Computed values

## BaTa2O6 in P4/mmm
DFT-HSE06 results
calculated lowest direct band-gap energy E_dir: 3.965 eV
observed: BaTa2O6 (tetragonal, P4/mbm): band gap = 3.8 eV

## Ba4Hf3O10 in I4/mmm, +1.5% shear strain between [100] and [001]
DFT-r2SCAN results
calculated lowest direct band-gap energy E_dir: 4.258 eV

## bismuth antimonate (BiSbO₄) in I4₁/amd, constrained to the BiVO₄ lattice
MS0 results
calculated lowest direct band-gap energy E_dir: 2.499 eV

## yttrium orthoniobate (YNbO₄) in Cmmm
SCAN results
calculated lowest direct band-gap energy E_dir: 3.040 eV
observed: YNbO4 (C2/c): band gap = 4.4 eV (transmittance)